Calculated properties

When Li6NH3 (space group R-3) is calculated with GGA-PBE, the density is 0.89 g cm⁻³, the energy relative to competing phases is 67 meV atom⁻¹ and the cohesion energy is 2.51 eV per atom.
We ran r²SCAN on Ti5ZnSb2 (space group I4/mcm) and found that its formation enthalpy is -0.50 eV per atom.
We ran r2SCAN+rVV10 on trigonal ZnSr2O2I2 (space group P-3m1, #164) and found that its density is 4.37 g cm⁻³, its energy relative to competing phases is 245 meV atom⁻¹ and its cohesion energy is 4.00 eV per atom.
When SrPb3 (space group Pm-3m) is calculated with GGA-PBE, the mixing enthalpy (reference states: Sr and Pb, both in space group Fm-3m) is -351.7 meV atom⁻¹.
We ran GGA-PBEsol on rutile SnO2 (space group P42/mnm) (+0.75% biaxial strain in the (001) plane) and found that its longitudinal acoustic velocity (polycrystalline average) is 6.631 km/s, its S-wave velocity of the polycrystalline material is 3.589 km/s and its Θ_D (elastic) is 516.5 K. When unstrained SnO2 (P42/mnm) is measured, the transverse speed of sound is 3.75 km/s (polycrystal, ultrasonic) and the Debye temperature is 570 K. When unstrained SnO2 (rutile, P42/mnm) is measured, the longitudinal speed of sound is 7.02 km/s.
When rhombohedral Al2Ga3As3Sb2 (11-20) (space group R3m, #160) (4.1 Å thick layer) is calculated with GGA-PBEsol, the nearest-neighbor distance averaged over all atoms is 2.451 Å, the geometric slab thickness excluding atomic radii is 2.992 Å and the separation of the closest pair of atoms is 2.401 Å.
We ran r²SCAN on cubic Zn4P6ON12 (space group I-43m, #217) and found that its density is 4.06 g cm⁻³, its energy relative to competing phases is -15 meV atom⁻¹ and its cohesion energy is 4.45 eV per atom.
When TaVN (space group P3m1) is calculated with GGA-PBEsol, the Θ_D (elastic) is 506.2 K.
When tetragonal Th2BiN2 (space group I4/mmm, #139) is calculated with r²SCAN, the density is 9.94 g cm⁻³, the energy relative to competing phases is -171 meV atom⁻¹, the cohesion energy is 6.47 eV per atom and the density of states at the Fermi energy is 0.16 per eV per atom. Experiment gives it a density of 10.3 g/cm³ (U2N2Sb type, body-centered tetragonal, X-ray density).
We ran GGA-PBE on hcp Zn (space group P63/mmc) and found that its near-Fermi-level density of states (DOS, window half-width ≈ 0.2 eV) is 0.204 states/eV per atom and its ⟨v_F⟩ is 13.47 10⁵ m/s.
When α-CsCl (P = 6 GPa) is calculated with GGA-PBEsol, the Hill-averaged Poisson ratio is 0.288, the longitudinal acoustic velocity (polycrystalline average) is 3.938 km/s, the S-wave velocity of the polycrystalline material is 2.148 km/s and the Θ_D (elastic) is 235.4 K. As measured, CsCl (CsCl structure, Pm-3m) at ambient pressure has a Debye temperature of 174 K (calorimetric, near 0 K, low-temperature specific heat). As measured, CsCl (CsCl type, Pm-3m) at ambient pressure has a longitudinal speed of sound of 2.82 km/s (286 K, Hill average from single-crystal constants, ultrasonic pulse) and a transverse speed of sound of 1.594 km/s (286 K, Hill average from single-crystal constants, ultrasonic pulse). As measured, CsCl (Pm-3m) at ambient pressure has a Poisson's ratio of 0.266 (298 K, adiabatic, Hill average of single-crystal elastic constants, ultrasonic).
When cubic MoNb (space group Pm-3m, #221) is calculated with RPBE (remark: doubtful: it includes the strain energy of another functional's geometry), the mixing enthalpy (reference states: Mo and Nb, both in space group Im-3m) is -120.1 meV atom⁻¹.
We ran r2SCAN with spin-orbit coupling on rhombohedral AlGeSe (space group R-3m, #166) and found that its valence-band-edge spin splitting calculated with r²SCAN is 0.000 meV, its Rashba spin-orbit coupling strength at the top of the valence band in r2SCAN is 0.00 eV Å, its CBM spin splitting (r2SCAN) is 0.000 meV, its r²SCAN conduction-band-edge Rashba constant is 0.00 eV Å and its ΔE_valley (VBM, r2SCAN) is 0.000 meV.
When tetragonal U2KO6 (space group P4/nmm, #129) is calculated with r2SCAN+U, the calculated minimum vertical gap between the valence and conduction bands is 1.57 eV.
We ran r²SCAN on monoclinic SrI2 (space group C2/m, #12) and found that its density is 3.22 g cm⁻³, its energy relative to competing phases is 13 meV atom⁻¹ and its cohesion energy is 3.38 eV per atom. In experiments on SrI2 (Pbca), the density is 4.55 g/cm³ and the cohesive energy is 3.23 eV per atom (heats of formation).
When HfSiO4 (space group I41/amd) (at 6 GPa) is calculated with GGA-PBE, the mean atomic volume is 10.8 Å³/atom. Experiment gives HfSiO4 (I41/amd) at ambient pressure a volume of 10.73 Å³/atom (diffraction).
When cubic PtEu2 (space group Pa-3, #205) is calculated with GGA-PBE, the largest site-resolved magnetic moment is 6.73 μB, the net magnetization is 1.71 T, the absolute value of the spin polarization at E_F is 81 % and the energetic preference for ferromagnetism over the lowest-lying alternative ordering is 10 meV per magnetic atom.
We ran GGA-PBEsol on GaAl2P3 (space group I-4m2) (+0.8% uniaxial strain along [001]) and found that its electron effective mass is 0.33 mₑ.
When Sr4ON2 (space group R-3m) is calculated with r2SCAN+rVV10, the calculated electronic band gap is 0.00 eV.
When orthorhombic AuNa2RbO2 (space group Pnnm, #58) is calculated with HSE, the calculated electronic band gap is 3.46 eV.
We ran r²SCAN on TiSnO4 (space group Pnc2) and found that its mean atomic volume is 11.1 Å³/atom.
We ran HSE on Al3BN2P2 (space group P-4m2) (+2.4% uniaxial strain along [001]) and found that its calculated electronic band gap is 0.86 eV.
We ran GGA-PBE on zinc-blende GaP (space group F-43m) (+0.5% biaxial strain in the (001) plane) and found that its calculated electronic band gap is 1.50 eV. Measurements on unstrained GaP (zinc-blende, F-43m) find a band gap of 2.3 eV (indirect).
We ran r²SCAN on tetragonal Co3Hf (space group P-4m2, #115) and found that its magnetization M is 0.99 μB per atom. In experiments on Co3Hf (C15, Fd-3m), the saturation moment per atom is 0.09 μB.